Simulation summary

ortho-II YBCO6.5 (Ba4Y2Cu6O13) was studied in DFT (r2SCAN), where its molar electronic heat capacity C_e equals 2 J/(mol K).

When GaAs (F-43m) is measured, the volume is 22.59 Å³/atom (diffraction) and the bulk modulus is 75.4 GPa (single crystal, 298 K, from single-crystal elastic constants). When GaAs (zincblende, F-43m) is measured, the density is 5.32 g/cm³ (300 K) and the heat capacity is 50.6 J/(mol K) (300 K). wurtzite gallium arsenide (GaAs) was studied in DFT (r2SCAN), where its equilibrium volume at room temperature equals 22.91 Å³ per atom, its mass density at room temperature equals 5.24 g/cm^3, its static bulk modulus equals 72 GPa, its bulk modulus B at 0 K equals 71 GPa, its bulk modulus B at room temperature equals 70 GPa and its isobaric heat capacity at room temperature equals 46.6 J/(mol K).